Computed values

At the r²SCAN level, HfNi2Be2 (space group I4/mmm) shows a total magnetic moment per atom of 0.00 μB per atom.

At the r²SCAN level, Co2NbSn (space group I4/mmm) shows a ρ_calc of 9.46 g/cc and a cohesive energy (E_coh) of 4.87 eV/atom. Experiment gives Co2NbSn (AlCu2Mn type, Fm-3m) a density of 9.43 g/cm³ (X-ray density).

According to GW (G0W0@PBEsol), InScN2 (space group P3m1) has a calculated band gap E_g of 2.25 eV.

At the r2SCANh level, CuZn2AlSe4 (space group I-42m) shows a calculated band gap E_g of 2.18 eV.

At the r2SCAN+rVV10 level, RbOH (space group Cmc21) shows a mean atomic volume of 15.3 Å³/atom.

According to HSE06@PBE, ZnSiO3 ilmenite has a calculated band gap E_g of 5.88 eV.

According to PBE, Zr3Ru (space group Pm-3n) has a ρ_calc of 7.81 g/cc, a formation energy with respect to competing phases of 177 meV/atom, a cohesive energy (E_coh) of 6.49 eV/atom and a density of states at the Fermi level of 1.53 per eV per atom.

At the r²SCAN level, PtAuF6 (space group C2/m) shows a ρ_calc of 6.94 g/cc and a cohesive energy (E_coh) of 3.04 eV/atom.

At the PBEsol, harmonic level, YTcSi (space group P4/nmm) (element: Y) shows a lowest non-acoustic phonon frequency at Γ using the PBEsol functional (negative values denote imaginary modes) of 116 cm⁻¹, a highest zone-centre vibrational frequency in PBEsol neglecting LO–TO splitting of 354 cm⁻¹, a lowest phonon frequency at cell-doubling q-points (PBEsol, negative if imaginary) of 42 cm⁻¹, a largest imaginary phonon frequency from PBEsol (shown as negative, 0 if none) of 0 cm⁻¹, an upper edge of the PBEsol phonon spectrum of 356 cm⁻¹ and a ⟨ω_ph⟩ from PBEsol of 199 cm⁻¹.

According to r2SCAN0, CaThF6 (space group P-6m2) has a calculated band gap E_g of 9.12 eV.

At the MACE-MPA-0 (machine-learned potential) level, Ru3Rh (space group P-6m2) (remark: without LO-TO splitting) shows a highest phonon wavenumber at q = 0 (without LO–TO splitting) of 228 cm⁻¹.

At the r²SCAN level, Ni2CuZn (space group P4/mmm) shows an incompressibility of 184 GPa.

At the LDA level, CsBr (space group Pm-3m) (on the lattice of CsCl) shows an incompressibility of 39 GPa. In the lab, unstrained CsBr (cesium chloride, Pm-3m) shows a bulk modulus of 15.93 GPa (single crystal, from stiffness constants).

According to GW (G0W0@PBE), LiI (space group P63/mmc) has a calculated band gap E_g of 5.97 eV. As measured, LiI (Fm-3m) has a band gap of 5.9 eV.

At the r²SCAN level, LuZr2Pt2 (space group P42/mnm) shows a ρ_calc of 12.16 g/cc, a cohesive energy (E_coh) of 6.38 eV/atom and a density of states at the Fermi level of 0.91 per eV per atom.

According to r2SCAN+D4, cubic Rb2S has a mean atomic volume of 38.8 Å³/atom. In the lab, Rb2S (Fm-3m) shows a volume of 37.31 Å³/atom (diffraction).